Computed values

| Formula | Space group | Functional | Linear specific heat coefficient γ [mJ/(mol K²)] | lab value |
|---|---|---|---|---|
| SrNiCuSi | P6_3mc, hexagonal | PBEsol+DMFT | 5.172 | - |
| PtAuNiGa | P4/nmm, tetragonal | PBEsol+DMFT | 5.680 | - |
| niobium diselenide (NbSe2) | Cmcm, orthorhombic | PBEsol+DMFT | 9.186 | NbSe2 (P63/mmc): Sommerfeld coefficient 19.08 mJ/(mol K²) (from 0.6 to 10 K, by relaxation calorimetry, on a single crystal) |
| RhPt6Ag3 | P3m1 | PBEsol+DMFT | 31.30 | - |
| ScWCr | Imma, orthorhombic | PBEsol+DMFT | 11.181 | - |
| NiCoO2 | R-3m, rhombohedral | PBEsol+DMFT | 13.180 | - |
| Fe | Fm-3m | PBEsol+DMFT | 7.422 | Fe (Im-3m): Sommerfeld coefficient 5.02 mJ/(mol K²) (low-temperature linear term, rough value) |
| Fe2CoMn3 | P2/m, monoclinic | PBEsol+DMFT | 39.576 | - |